Computed values

## magnesium orthosilicate (Cmc2₁), Cu on the Si site, 1 in 6
rVV10 results
net spin moment of the cell: 1 μB
largest spin moment on one atom: 0.406 μB

## IrPt₂Ga₈ (C2/m)
r2SCAN results
mean Bader basin volume (Ir): 21.1 Å³
mean Bader basin volume (Pt): 21.3 Å³
mean Bader basin volume (Ga): 14.5 Å³

## MnSb₄O₆Cl₂ (P2₁2₁2₁)
r²SCAN+U results
other spins edge below the valence band top: 0.07 eV
other spins edge above the conduction band bottom: 0.01 eV

## Ba₃Si₂As₄ (C2/c), n-type carriers
r²SCAN with spin–orbit coupling results
remark: The undoped crystal's own electrons and holes change the coefficient by 10 μV/K or more up to 10¹⁸ per cm³ at 900 K, and the second set's often at heavier doping and lower temperature too. Those values hang on the gap, and on giving electrons and holes the same relaxation time. r2SCAN usually makes a gap too narrow. HSE06 gives these bands a gap of 1.32 eV
highest power factor over relaxation time (300 K): 8.3 ×10¹⁰ W/(m K² s)
highest power factor over relaxation time (600 K): 23 ×10¹⁰ W/(m K² s)
highest power factor over relaxation time (900 K): 35 ×10¹⁰ W/(m K² s)

## monoclinic Ta₂Se₃(10-1) on a trigonal Ta₂C(10-10) substrate
r²SCAN+rVV10 results
work of separation: 1.98 J/m²
shortest distance across: 2.51 Å
contact potential: 0.76 eV

## hexagonal InN(11-20) on a tetragonal AgGaSe₂(101) substrate
r²SCAN+rVV10 results
work of separation: 1.12 J/m²
shortest distance across: 1.88 Å
interface dipole: -0.27 eV

## Ba₂VN₃ (Cmce), neutral missing N atom, N-rich
r2SCAN results
formation energy: 3.25 eV

## In₅AlSb₆ (P-4m2), Bi on the Sb site (site 2 of 3), 1 in 24
PBEsol+D3(BJ) results
remark: doubtful: it includes the strain energy of another functional's geometry
substitution energy: 0.37 eV

## Ca2AlGe2 (P4/mbm)
r2SCAN results
unscreened plasma energy of free electrons: 3.60 eV
least unscreened plasma energy over polarisations: 3.16 eV
lowest plasmon: 14.02 eV
sunlight absorbed by an opaque piece: 49 %
daylight through a 10 nm film: 24 %
width of hyperbolic range: 0.24 eV

## (0001) Th₂COSe surface (P3m1)
r2SCAN results
remark: may be polar
surface energy: 1.23 J/m²

## Rb₂P₃ (Fmmm)
r²SCAN+rVV10 results
volume: 31.2 Å³ per atom
experiment: volume 31.77 Å³/atom (diffraction)

## (210) CsLiCdP₂O₇ surface (Pmc2₁), terminated by half a plane of O, with half a plane of Cs₂Li₄O₄, half a plane of O and O beneath, from the bulk band edges
r2SCAN results
surface ionization energy: 6.92 eV

## Y₂MgZrO (P4/mmm)
r2SCAN results
permittivity at 633 nm (ε1): 2.3
permittivity at 633 nm (ε2): 16

## In4BNP4 (R3m), on the lattice of Ga4BNP4
PBEsol results
lowest optical phonon at the zone centre (negative if imaginary): -59.26 cm⁻¹

## Si→C substitution at the IrSi(001)/Si(111) junction interface, 1.3×10¹⁴ per cm²
HSE06 results
remark: another sort of site lies lower; an idealized interface; the same calculation in r2SCAN failed its lab check
electron barrier: 0.88 eV
hole barrier: 0.27 eV

## Ni₂AlSi₂ (P-3m1)
HSE06 results
lowest optical phonon at the zone centre (negative if imaginary): 98.23 cm⁻¹

## BaMg4AuZn2 (R-3m)
r2SCAN results
wavelength (dip in reflectance): 690 nm
reflectance (dip in reflectance): 66 %

## TiPdCu₂ (Pmmn), on the lattice of TiPdAu2
r2SCAN results
resistivity at 300 K: 54.1 μΩ cm

## MgPd6Bi (P4/mmm)
r2SCAN results
absorption of a small sphere in water (400 to 700 nm): 14 μm²/μm³
absorption of a small sphere in water (700 to 1350 nm): 3.5 μm²/μm³

## U2Ni21B6 (Fm-3m)
r2SCAN results
volume: 10.1 Å³ per atom
experiment: volume 10.40 Å³/atom (diffraction)

## hexagonal WC(11-20) contact to orthorhombic Si₂N₂O(100)
r²SCAN+rVV10 with HSE06 band edges results
remark: this method failed a lab check: a barrier's change between two metals on one substrate
electron barrier: 3.97 eV
hole barrier: 2.69 eV

## Li₃Ti₃Ir₃SnSi₂ (Imm2), +0.75% biaxial strain in the (100) plane
HSE06 results
lowest optical phonon at the zone centre (negative if imaginary): 103.3 cm⁻¹

## K₂Ga₂O₂TeS (Pmm2), 3 + 3 superlattice
PBEsol results
volume: 22.7 Å³ per atom

## (11-20) SrCuGe surface (P6₃/mmc), 6.2 Å film
r2SCAN results
density of states within about 0.2 eV of the Fermi level: 0.671 states/eV per atom